DFT results

Crystal, Symmetry, System, Method, Calculated energy gap [eV], measured
rock-salt BaTe, Fm-3m, +2% biaxial strain in the (110) plane, GW (G₀W₀@PBE), 2.5, -
GaBP2, R3m, +3% uniaxial strain along [11-20], HSE06@PBE, 0.9, -
Cu3ScS3, R-3, -, DD-r²SCANH with spin-orbit coupling, 1.8, "Cu3ScS3 (trigonal, P-3): band gap = 1.86 eV (thermal gap from conductivity)"
lithium aluminum indium selenide Li2AlInSe4, I-4, -, HSE06, 3.2, -
rubidium hydroxide, Cmc21, -, r²SCAN+rVV10, 4.4, -
SnTaS2Se2, P3m1, -, PBE+D3(BJ), 0.0, -
sodium barium arsenide NaBaAs, F-43m, -, HSE06, 1.6, -
gallium aluminum selenide GaAlSe2, P-3m1, -, HSE06, 1.9, -
RbAsO2, Pbcm, -, r²SCAN, 4.3, -
cesium sodium oxide CsNaO, P4/nmm, -, HSE06, 3.1, -
Ba2LaN2Cl, Pc, -, HSE06, 2.0, -
nickel diphosphide, P21/c, -, r²SCAN, 0.0, "NiP2 (monoclinic, C2/c): band gap = 0.5 eV (polycrystal, thermal gap extrapolated to 0 K, resistivity vs temperature)"
MnICl, P-3m1, -, r²SCAN+U, 2.4, -
Ba6N2Po3, R-3c, -, r²SCAN+rVV10, 1.8, -
thallium tantalum niobium selenide Tl2TaNbSe4, P-6m2, -, r²SCAN, 0.0, -
zinc-blende ZnSe, F-43m, +2% uniaxial strain along [111], HSE06@PBE, 2.3, "unstrained ZnSe (zincblende, F-43m): band gap = 2.82 eV (direct)"
rock-salt indium monotelluride, -, -, PBEsol, 0.0, "InTe (tetragonal TlSe-type, I4/mcm): band gap = 0.4 eV (77 K, scanning tunnelling spectroscopy)"
Ba2AsF, R-3m, -, HSE06, 1.7, -
hafnium tin oxide HfSnO4, P2/c, -, HSE06, 5.3, -
cesium titanium tantalum oxide CsTiTaO5, C2/m, -, r²SCAN, 3.5, -
gallium aluminum nitride Ga5AlN6, R3, +1% uniaxial strain along [0001], GW (G₀W₀@PBEsol), 3.5, -
marcasite-type iron diselenide, Pnnm, at 2 GPa, HSE06, 1.5, FeSe2 (Pnnm) at ambient pressure: band gap = 0.9 eV
Hg3ScOF7, P3m1, -, GW (G₀W₀@r²SCAN), 3.5, -
Ca2Rh3Be intermetallic, P63/mmc, -, r²SCAN, 0.0, -
zirconium titanium nitride ZrTi4N5, C2/m, -1% uniaxial strain along [010], PBEsol, 0.0, -
Cs2TeF6, P3m1, -, HSE06, 5.8, -
AlInP2, P-4m2, -, HSE06@PBE, 2.3, "Al0.5In0.5P (alloy, F-43m): smallest direct gap = 2.69 eV (film, 5 K)"
RbRuO3, P-6m2, no spin, r²SCAN, 0.1, -
rubidium gold hafnium fluoride Rb3AuHfF6, P4/mbm, -, r²SCAN, 3.8, -
cesium hexafluorotitanate, P-3m1, -1.2% uniaxial strain along [1-100], r²SCAN, 5.5, -
silver thiogallate, I-42d, on the lattice of AgInS2, HSE06@PBE, 1.7, "unstrained AgGaS2 (chalcopyrite, I-42d): band gap = 2.68 eV"
Rb2PbO2, P-1, -, G0W0 with spin-orbit coupling, 3.5, -